Computed values

Task: estimate the r²SCAN result for O<sub>3</sub>Pr<sub>2</sub> (No. 206) (at 600 kelvin).
Answer: lattice thermal conductivity 4.6 W/(m K), isotopically pure lattice thermal conductivity 4.7 W/(m K), lattice thermal conductivity in 100 nm grains 3.1 W/(m K), lattice thermal diffusivity 2.1 mm²/s, isochoric heat capacity 2.22 MJ/(m³ K) and heat capacity weighted anharmonic linewidth percent of frequency 3.8

Q: What does r2SCAN+rVV10 give for the (20-1) surface of In31RuTe16S32 (Cm)?
A: The surface energy is 0.56 J/m2.

Task: estimate the r²SCAN result for Cu<sub>2</sub>S<sub>3</sub>Se (No. 6).
Answer: field gradient Vzz (Se) 41.3 ×10²¹ V/m² and field gradient's asymmetry (Se) 0.19

Task: estimate the r2SCAN+rVV10 and r2SCAN result for MgCdSe2 (Cm).
Answer: largest shear thickness coupling k2 3.4 %, largest clamped film e31f 0.27 C/m² and largest harvesting figure 1.0 GPa

Q: What does HSE06 give for AgO<sub>15</sub>V<sub>6</sub> (No. 2)?
A: The sizes of the largest moments within atomic spheres (V) is 0.29 μB.

Q: What does r²SCAN give for AuMoZr<sub>2</sub> (No. 225)?
A: The density of states within about 0.2 eV of the Fermi level is 0.765 states/eV per atom and the mean Fermi velocity is 4.342 10⁵ m/s.

Task: estimate the r²SCAN result for Sc3Cu4Ga2 (C2/m).
Answer: shear modulus 52.4 GPa, Young's modulus 134 GPa, Poisson ratio 0.28, density 6.07 g/cm³, hydrostatic bulk modulus 99.2 GPa and universal anisotropy index 0.28

Task: estimate the HSE06 + SOC result for holes in ZnGaAlSe4 (I-4).
Answer: Seebeck coefficient at 900 K (doping 1e+18 per cm³) 719 μV/K, Seebeck coefficient at 900 K (doping 1e+19 per cm³) 521 μV/K, Seebeck coefficient at 900 K (doping 1e+20 per cm³) 327 μV/K and Seebeck coefficient at 900 K (doping 1e+21 per cm³) 156 μV/K

Task: estimate the r2SCAN+rVV10 result for K2BaCeBr8 (Pmmm).
Answer: distance to the next valence band 0.11 eV

Q: What does r2SCAN+rVV10 give for C<sub>17</sub>H<sub>15</sub>NO (No. 2)?
A: The hole mass (at 13° from the normal to the ac plane) is 7.1 m_e, the hole mass (at 26° from the normal to the bc plane) is 18 m_e and the hole mass (at 7° from [101]) is 25 m_e.

Task: estimate the r²SCAN result for PtSi (No. 140).
Answer: plasma energy 3.2 eV, root mean square Fermi speed 0.71 ×10⁶ m/s, coupling weighted logarithmic mean phonon energy 13 meV, coupling weighted root mean square phonon energy 26 meV, lambda times mean square phonon energy 120 meV² and phonon energy below which half of lambda lies 11 meV
In the lab, PtSi (Pnma) shows a plasma energy of 3.69 eV (film, IR ellipsometry).

Task: estimate the r²SCAN result for Be<sub>7</sub>Cu<sub>20</sub>O<sub>40</sub>Zn<sub>3</sub> (No. 156).
Answer: shear modulus 85 GPa and Young's modulus 223 GPa

Task: estimate the r²SCAN result for Cu<sub>6</sub>LuO<sub>22</sub>Ta<sub>7</sub> (No. 5).
Answer: density 8.34 g/cm³, energy above competing phases 56 meV/atom and cohesive energy 6.52 eV/atom

Task: estimate the r2SCAN+U shifted to the HSE06 gap result for CuCo2F6 (P42/mnm).
Answer: refractive index at 589 nm (across c) 1.59 and refractive index at 589 nm (along c) 1.62

Q: What does HSE06 give for Cl<sub>6</sub>MnTi (No. 148)?
A: The calculated band gap is 2.82 eV.

Task: estimate the r2SCAN + SOC result for YMgCo2Ge2 (P-3m1).
Answer: spin magnetisation 0.21 T

Task: estimate the r2SCAN + SOC result for BiInO<sub>3</sub> (No. 15).
Answer: r2SCAN gap with the coupling 3.21 eV

Task: estimate the r²SCAN result for CuNbPdRh (No. 119).
Answer: reflectance (450 nm) 56 %, reflectance (550 nm) 57 %, reflectance (633 nm) 59 % and reflectance (650 nm) 59 %

Task: estimate the PBEsol result for La<sub>5</sub>P<sub>4</sub>Sb (No. 71).
Answer: calculated band gap 0.00 eV

Task: estimate the r²SCAN result for Ag<sub>6</sub>BiIn (No. 187).
Answer: permittivity at 633 nm (ε1) -16 and permittivity at 633 nm (ε2) 14

Q: What does r²SCAN give for Sr2MgAu3As4 (P-4m2)?
A: The mean interband ε2 from 800 to 2500 nm is 10.

Task: estimate the r²SCAN result for ZnGeF4 (Cc).
Answer: density 4.60 g/cm³, energy above competing phases 93 meV/atom and cohesive energy 3.80 eV/atom

Task: estimate the r²SCAN result for CCo<sub>3</sub>Sc (No. 221).
Answer: mean spins with what they induce (Co) 1.06 μB

Task: estimate the LDA (VWN) result for Ge<sub>2</sub>Y<sub>3</sub> (No. 166).
Answer: density of states within about 0.2 eV of the Fermi level 1.226 states/eV per atom